First-principles data

According to DFT-r2SCAN, rhombohedral Y₈Si₃PS₄ (R-3m, rhombohedral) has an energy above hull (E_hull) of 28 meV/atom, a cohesion energy of 5.62 eV/atom, a total DOS at the Fermi energy of 0.18 per eV per atom, an unrenormalized Sommerfeld coefficient γ_0 of 6.7 mJ/(mol K²) and a volumetric mass density of 4.29 g cm⁻³.

At the DFT-r2SCAN level, tetragonal IrRh₆Mn (P4/mmm, tetragonal) shows an energy above hull (E_hull) of 10 meV/atom, a cohesion energy of 5.50 eV/atom, a total DOS at the Fermi energy of 0.96 per eV per atom, an unrenormalized Sommerfeld coefficient γ_0 of 18.08 mJ/(mol K²), a volumetric mass density of 13.01 g cm⁻³ and a DFT+SOC formation energy of -0.127 eV/atom.

At the DFT-r2SCAN level, tetragonal RuLaCa₂Ba (P4/mmm, tetragonal) shows an energy above hull (E_hull) of 72 meV/atom, a cohesion energy of 3.34 eV/atom, a total DOS at the Fermi energy of 0.68 per eV per atom, an unrenormalized Sommerfeld coefficient γ_0 of 8.05 mJ/(mol K²) and a volumetric mass density of 4.07 g cm⁻³.

According to PBEsol+DMFT, TiFe4Zn (F-43m) has an electronic heat capacity coefficient of 71.28 mJ/(mol K²).

According to r²SCAN+rVV10, SrZrSe3 (Pnma) has a lattice vibrational entropy at 50 K of 24.5 J/(mol K), a lattice vibrational entropy at 100 K of 74.0 J/(mol K), a lattice vibrational entropy at 200 K of 146.5 J/(mol K), a lattice vibrational entropy at 298 K of 193.5 J/(mol K), a lattice vibrational entropy at 600 K of 279.0 J/(mol K) and a lattice vibrational entropy at 1000 K of 342.5 J/(mol K).

At the PBEsol+DMFT level, tetragonal SnNbSc (P4/nmm, tetragonal) shows an electronic heat capacity coefficient of 9.315 mJ/(mol K²).

At the DFT-r2SCAN level, MnNiPdAl (I-4m2) shows an energy above hull (E_hull) of 58 meV/atom, a cohesion energy of 4.46 eV/atom, a total DOS at the Fermi energy of 0.37 per eV per atom, an unrenormalized Sommerfeld coefficient γ_0 of 3.48 mJ/(mol K²) and a volumetric mass density of 7.69 g cm⁻³.

According to DFT-r2SCAN, tetragonal TiCrPtO₆ (P4₂nm, tetragonal) has an energy above hull (E_hull) of 25 meV/atom, a cohesion energy of 5.46 eV/atom, a total DOS at the Fermi energy of 0.03 per eV per atom, an unrenormalized Sommerfeld coefficient γ_0 of 0.63 mJ/(mol K²), a volumetric mass density of 7.03 g cm⁻³ and a DFT+SOC formation energy of -2.034 eV/atom.

According to DFT-r2SCAN, 1:2 ordered perovskite Ta₂MgBa₃O₉ has a lattice vibrational entropy at 50 K of 26 J/(mol K), a lattice vibrational entropy at 100 K of 96 J/(mol K), a lattice vibrational entropy at 200 K of 234 J/(mol K), a lattice vibrational entropy at 298 K of 345 J/(mol K), a lattice vibrational entropy at 600 K of 576 J/(mol K) and a lattice vibrational entropy at 1000 K of 760 J/(mol K).

According to DFT-r2SCAN, AgCuAl2Se4 (I-42m) has a molar heat capacity at constant volume at 50 K of 67.2 J/(mol K), a molar heat capacity at constant volume at 100 K of 123.2 J/(mol K), a molar heat capacity at constant volume at 200 K of 169.6 J/(mol K), a molar heat capacity at constant volume at 298 K of 184.8 J/(mol K), a molar heat capacity at constant volume at 600 K of 195.2 J/(mol K) and a molar heat capacity at constant volume at 1000 K of 198.4 J/(mol K).

According to DFT-r2SCAN, monoclinic Pt₈RhNi₂ (C2/m, monoclinic) has an energy above hull (E_hull) of 18 meV/atom, a cohesion energy of 5.54 eV/atom, a total DOS at the Fermi energy of 1.07 per eV per atom, an unrenormalized Sommerfeld coefficient γ_0 of 27.6 mJ/(mol K²), a volumetric mass density of 18.56 g cm⁻³ and a DFT+SOC formation energy of -0.056 eV/atom.

According to DFT-r2SCAN, Ni3Sn with Al on 2 of 6 Sn sites has a relative volume of formation of -12.95 %, a heat of formation (ΔH_form) of -0.2285 eV/atom and an energy above the convex hull of competing phases of 0.0236 eV/atom.

According to DFT-r2SCAN, La2Cu4AgGa3 (P-4m2) has an energy above hull (E_hull) of 46 meV/atom, a cohesion energy of 3.86 eV/atom, a total DOS at the Fermi energy of 0.56 per eV per atom, an unrenormalized Sommerfeld coefficient γ_0 of 13.2 mJ/(mol K²) and a volumetric mass density of 7.55 g cm⁻³.

According to PBEsol+DMFT, a 2D sheet of tetragonal Cu₂Ca₃O₄Br₂ (I4/mmm, tetragonal) (1L) has an electronic heat capacity coefficient of 19.13 mJ/(mol K²).

At the DFT-r2SCAN level, Ti2CN (P4/mmm) shows an energy above hull (E_hull) of 6 meV/atom, a cohesion energy of 6.94 eV/atom, a total DOS at the Fermi energy of 0.31 per eV per atom, an unrenormalized Sommerfeld coefficient γ_0 of 2.96 mJ/(mol K²) and a volumetric mass density of 5.17 g cm⁻³.

At the DFT-r2SCAN level, monoclinic Y₂LaC₆ (C2/m, monoclinic) shows an energy above hull (E_hull) of 46 meV/atom, a cohesion energy of 6.77 eV/atom, a total DOS at the Fermi energy of 0.28 per eV per atom, an unrenormalized Sommerfeld coefficient γ_0 of 5.85 mJ/(mol K²) and a volumetric mass density of 4.80 g cm⁻³.

In the lab, YN (Fm-3m) shows a volume of 14.65 Å³/atom (diffraction), a density of 5.887 g/cm³ (X-ray) and a heat capacity of 39.3 J/(mol K) (298 K). According to DFT-r2SCAN, rock-salt YN (Fm-3m) has a volume V at T = 300 K of 14.82 Å^3/atom, a ρ(300 K) of 5.77 g cm⁻³, a bulk modulus without zero-point or thermal effects of 170 GPa, a bulk modulus at 0 K of 166 GPa, a bulk modulus at 300 K of 164 GPa and a Cp at 300 K of 42.2 J/(mol K).

At the DFT-r2SCAN level, orthorhombic In₉Fe₄Sc₁₁ (Cmmm, orthorhombic) shows an energy above hull (E_hull) of 56 meV/atom, a cohesion energy of 3.92 eV/atom, a total DOS at the Fermi energy of 0.47 per eV per atom, an unrenormalized Sommerfeld coefficient γ_0 of 26.4 mJ/(mol K²) and a volumetric mass density of 5.95 g cm⁻³.

According to DFT-r2SCAN, Ca3Mg2In (Cmmm) has an energy above hull (E_hull) of 37 meV/atom, a cohesion energy of 2.28 eV/atom, a total DOS at the Fermi energy of 0.60 per eV per atom, an unrenormalized Sommerfeld coefficient γ_0 of 8.46 mJ/(mol K²) and a volumetric mass density of 2.62 g cm⁻³.

According to r²SCAN+rVV10, monoclinic MgPSe₂S (C2/m, monoclinic) has a lattice vibrational entropy at 50 K of 15.5 J/(mol K), a lattice vibrational entropy at 100 K of 47.5 J/(mol K), a lattice vibrational entropy at 200 K of 104.5 J/(mol K), a lattice vibrational entropy at 298 K of 146.0 J/(mol K), a lattice vibrational entropy at 600 K of 227.5 J/(mol K) and a lattice vibrational entropy at 1000 K of 289.5 J/(mol K).

According to r²SCAN+rVV10, trigonal La₃TeS₂ (P-3m1, trigonal) has an energy above hull (E_hull) of 18 meV/atom, a cohesion energy of 5.80 eV/atom, a total DOS at the Fermi energy of 0.54 per eV per atom, an unrenormalized Sommerfeld coefficient γ_0 of 7.68 mJ/(mol K²), a volumetric mass density of 6.04 g cm⁻³ and a DFT+SOC formation energy of -2.239 eV/atom.

At the DFT-r2SCAN level, monoclinic Ga₃CoCa₃ (C2/m, monoclinic) shows an energy above hull (E_hull) of 72 meV/atom, a cohesion energy of 3.17 eV/atom, a total DOS at the Fermi energy of 0.50 per eV per atom, an unrenormalized Sommerfeld coefficient γ_0 of 8.26 mJ/(mol K²) and a volumetric mass density of 3.98 g cm⁻³.

According to PBEsol, harmonic, monoclinic Ta₃YN₆ (P2₁/m, monoclinic) has a ratio of upper to lower edge frequency of the lowest phonon band gap (PBEsol, 1 if no gap) of 1, a PBEsol zero-point energy of 70.3 meV/atom and a phonon entropy at 298 K calculated with the PBEsol functional of 195 J/(mol K).

At the DFT-r2SCAN level, tetragonal ZnNb₄Ta₃ (P4/mmm, tetragonal) shows an energy above hull (E_hull) of 36 meV/atom, a cohesion energy of 6.40 eV/atom, a total DOS at the Fermi energy of 1.14 per eV per atom, an unrenormalized Sommerfeld coefficient γ_0 of 21.44 mJ/(mol K²), a volumetric mass density of 11.63 g cm⁻³ and a DFT+SOC formation energy of -0.016 eV/atom.